Simulation summary

Within r²SCAN+U, NpBaCsO₄ [I4mm] is found to have a volume per atom of 19.7 A^3/atom.

Within vdW-DF2, Cu₂RbCs₃As₂ [Pm] is found to have a hole eff. mass (directional harmonic avg.) of 1.131 m0.

Na₂Ni(CN)₄·3H₂O [P1̄] was studied in r²SCAN+rVV10, where its distance to the convex hull equals 172 meV atom⁻¹, its E_coh per atom equals 4.55 eV/atom and its calculated density equals 1.90 g/cc.

Within r2SCAN meta-GGA, Co₄LaBaP₄ [P4/mmm] is found to have an AFM–PM transition temperature T_N of 188 K, a mean-field ordering temperature of 244 K, a paramagnetic Curie temperature θ_p of 242 K and a bandwidth of spin-wave excitations of 242 meV.

Within r2SCAN meta-GGA, Ti3Ir4In [P4/mmm] is found to have a Ti 3d partial density of states at the Fermi level per eV per Ti atom of 0.72, an Ir 5d partial density of states at the Fermi level per eV per Ir atom of 0.26, an In 5s partial density of states at the Fermi level per eV per In atom of 0.049 and an In 5p partial density of states at the Fermi level per eV per In atom of 0.17.

A (110) slab of NbRuO₄ [I4₁md] (2 O termination above RuNb) was studied in r2SCAN meta-GGA, where its on-site magnetic moment μ of the outermost Ru atoms equals 0.70 μ_B.

Within DFT (PBEsol), triclinic copper(II) tungstate (at 1.5 GPa) is found to have a near-Fermi-level density of states (DOS, window half-width ≈ 0.4 eV) of 0.436 states/eV per atom.

Rh₅Ni₂Cr [I4/mmm] was studied in r2SCAN meta-GGA, where its reflectivity at 450 nm equals 71 %, its reflectivity at 550 nm equals 74 %, its reflectivity at 633 nm equals 75 % and its reflectivity at 650 nm equals 75 %.

Within r2SCAN meta-GGA, the (111) surface of LaTi2Al20 [Fd-3m] (ending in La over 3 Al) is found to have an electron work function of 3.66 eV.

L12 yttrium trialuminide was studied in r2SCAN meta-GGA, where its mean Y Bader volume equals 15.6 Å^3 and its mean Al Bader volume equals 20.3 Å^3.

When AgAl (R-3m) is measured, the volume is 17.18 Å³/atom (diffraction). Within r2SCAN meta-GGA, AgAl [Pmmn] is found to have a volume per atom of 16.4 A^3/atom.

Within HSE06 hybrid DFT, NiSe2O5 [C2/c] is found to have a highest Ni on-site moment magnitude within atom-centered spheres of 1.70 μ_B.

Within r²SCAN+rVV10, MgNaSbS₃ [P2₁/m] is found to have a distance to the convex hull of 58 meV atom⁻¹, an E_coh per atom of 3.55 eV/atom, a calculated density of 3.54 g/cc and a formation energy with SOC of -1.045 eV/atom.

A (101̄1) slab of Be₂CaP₂ [P3̄m1] (film thickness 8.7 Å) was studied in HSE06 hybrid DFT, where its CBM depth below vacuum equals 2.42 eV.

CoC₂O₄·4H₂O [P1̄] was studied in r²SCAN+U+rVV10, where its band gap pressure coefficient equals -56.9 meV/GPa, its calculated volumetric deformation potential of the energy gap equals 1.04 eV, its calculated change in the smallest direct energy gap per unit volumetric strain equals 1.00 eV, its d ln μ/d ln V of the magnetic moment μ equals 0.00 and its incompressibility K equals 18.3 GPa.

AgScSrTe₃ [Cmcm] was studied in HSE06 hybrid DFT, where its effective mass of electrons equals 0.57 m0.

Within r²SCAN+U, CoMgF₄ [I4₁md] (at 300 kelvin) is found to have a κ_L along a of 9.1 W/(m·K), a b-axis lattice thermal conductivity of 9.1 W/(m·K) and a phonon thermal conductivity parallel to c of 13 W/(m·K).

Ru₂WSi [P4/mmm] was studied in r2SCAN meta-GGA, where its cell length a equals 2.854 Å, its unit-cell parameter c equals 6.608 Å, its calculated density equals 12.77 g/cc and its average nearest-neighbour interatomic distance equals 2.546 Å.

Within DFT (PBEsol), K₃VO₄ (tripotassium vanadate) [I4̄2m] ((001) plane strained biaxially by -1%) is found to have a lowest ω_opt(Γ) (< 0 if imaginary) of 66.02 cm^-1, an average ε_∞ of 2.624, a polarization-averaged long-wavelength refractive index of 1.620 and a birefringence n_∥ − n_⊥ relative to the optic axis of 0.004.

Au₃Pd₁₂V [P4/mmm] was studied in r2SCAN meta-GGA, where its V 3d PDOS per atom integrated over occupied states equals 3.7, its centre of gravity of the occupied V 3d states with respect to the Fermi energy equals -2.13 eV, its Pd 4d PDOS per atom integrated over occupied states equals 9.3, its centre of gravity of the occupied Pd 4d states with respect to the Fermi energy equals -2.49 eV, its Au 5d PDOS per atom integrated over occupied states equals 9.7 and its centre of gravity of the occupied Au 5d states with respect to the Fermi energy equals -3.98 eV.

AlMo₃V₂ [C2/m] was studied in r2SCAN meta-GGA, where its unscreened Drude plasma frequency ħω_p equals 3.22 eV, its minimum principal-axis bare plasma energy ħω_p,min equals 2.74 eV, its first (lowest) plasmon energy equals 22.48 eV, its solar absorptivity of the opaque material equals 37 %, its visible light transmittance of a 10 nm film equals 15 % and its width of the hyperbolic frequency range equals 0.00 eV.

Within r2SCAN meta-GGA, SnCo₃Sc₃Ge₂ [P6̄2m] is found to have a shear modulus of 62 GPa and an E of 157 GPa.

KNpF5 [C2/c] was studied in HSE06 hybrid DFT, where its calculated smallest direct gap equals 4.10 eV.

Within r2SCAN meta-GGA, Pd₄TiZr₂Sb₄ [I4̄2m] is found to have a density of states effective mass for electrons of 0.91 m0, an effective density of states for electrons at room temperature of 2.2e+19 per cm³, an energy separation between the two lowest conduction bands of 0.01 eV, an effective hole mass of 0.62 m0, an effective hole mass for density of states calculations of 1.9 m0 and an effective DOS N_v (T = 300 K) of 6.5e+19 per cm³.

Sn₆STe₅ [C2/m] was studied in DFT (PBEsol), where its calculated electronic band gap equals 0.00 eV.

HfH₂Po [R3m] was studied in r2SCAN meta-GGA, where its conduction-band effective mass parallel to the ab plane equals 0.32 m0 and its effective mass of electrons along the crystallographic c axis equals 0.31 m0.

MgZrAg2 [P4/mmm] was studied in r2SCAN meta-GGA, where its mean Mg Bader volume equals 6.3 Å^3, its mean Zr Bader volume equals 16.7 Å^3 and its mean Ag Bader volume equals 26.6 Å^3.

AlCdZnRh₄Ti [P4/mmm] (3:3 superlattice) was studied in DFT (PBEsol), where its volume per atom equals 14.1 A^3/atom.

BaSr [Fd-3m] was studied in MS1, where its near-Fermi-level density of states (DOS, window half-width ≈ 0.2 eV) equals 1.585 states/eV per atom and its mean carrier speed at the Fermi energy equals 2.376 10⁵ m/s.

Within r2SCAN meta-GGA, Ba2Sr6Pt [Fm-3m] (remark: metallic, and in good metals electrons carry most of the heat) is found to have a Pugh's ratio B/G of 1.82, a longitudinal elastic wave velocity (v_l) of 2.44 km/s, a transverse acoustic velocity of 1.38 km/s, an average sound speed v_avg of 1.53 km/s, a Debye temperature of 122 K and a minimum phonon thermal conductivity of 0.21 W/(m·K).

Cd₂Mg₂RbKCs₂Sb₄ [Fmm2] (-1.2% axial strain in the [100] direction) was studied in HSE06 hybrid DFT, where its maximum first-shell bond length around rubidium equals 4.380 Å and its average Poisson strain equals 0.318 %.

alpha-MgLiP was studied in r2SCAN meta-GGA, where its B_0 equals 57 GPa.